Compound & Symmetry & System & measured & Method & Remark & Calculated band gap [eV] \\
\hline
Ra$_{2}$InTaO$_{6}$ & Fm$\bar{3}$m & - & - & HSE06 & - & 5.65 \\
Ba$_{2}$AlSbO$_{6}$ & Fm$\bar{3}$m & - & - & LDA & - & 1.44 \\
KRbCd$_{2}$Ir$_{2}$Cl$_{12}$ & C2 & +2% uniaxial strain along [100] & - & PBEsol & - & 2.21 \\
HfSnO$_{4}$ & Cmmm & - & - & HISS & - & 5.28 \\
Cs$_{3}$IrF$_{6}$ & C2/m & - & - & HSE06 & - & 4.50 \\
Mg$_{6}$CdO$_{7}$ & Immm & - & - & HSE12 & - & 4.61 \\
BaAg$_{2}$SiS$_{3}$Se & P1 & - & - & HSE06 & - & 1.82 \\
orthorhombic RbLi₂BrCl₂ & Immm & uniaxially strained by +0.8% along [010] & - & PBEsol & - & 4.82 \\
HfZr$_{2}$Se$_{6}$ & P$\bar{3}$m1 & - & - & HSE06 & - & 0.86 \\
CN & Pnnm & -0.5% biaxial strain in the (010) plane & - & DD-r2SCANH & - & 5.67 \\
CrGaAl2 & I4/mmm & - & - & PBEsol+SOC & - & 0.00 \\
CaRu$_{2}$O$_{6}$ & P$\bar{3}$1m & - & - & HSE06 & - & 2.36 \\
In$_{3}$BN$_{2}$SbP & Cm & - & - & PBEsol & - & 0.00 \\
Sc$_{8}$MnAl$_{2}$ & Immm & - & - & r²SCAN & - & 0.00 \\
Mg(N$_{3}$)$_{2}$·6H$_{2}$O & Fmmm & - & - & HSE06 & - & 6.01 \\
bixbyite In$_{2}$O$_{3}$ & Ia$\bar{3}$ & - & band gap = 2.8 eV (cubic, direct) & revPBE+D3 & - & 1.10 \\
TiB & Cmcm & - & TiB (Pnma): band gap = 0 eV (a metal, no gap) & r²SCAN & - & 0.00 \\
CaAg$_{4}$Zn$_{2}$ & I4/mmm & - & - & r²SCAN & - & 0.00 \\
NpGa$_{3}$ & P4/mmm & - & - & HSE06 & not the ground state & 0.00 \\
Hf$_{3}$RhPd$_{2}$Al$_{3}$ & - & (10-10) film, about 12 Å thick (on the ordered crystal's own axes), with Pt for the outermost Pd & - & HSE06 & - & 0.00 \\
NiSc$_{7}$Cl$_{12}$ & R$\bar{3}$ & - & - & HSE06 & - & 0.96 \\
zinc-blende CdTe & - & -1% biaxial strain in the (110) plane & unstrained CdTe (F-43m): band gap = 1.44 eV & TASK & - & 1.90 \\
ordered SnS₀.₅Se₀.₅Te & R3m & - & - & optB88-vdW & - & 0.00 \\
Li2RuTaO6 & Pc & - & - & HSE06 & - & 1.76 \\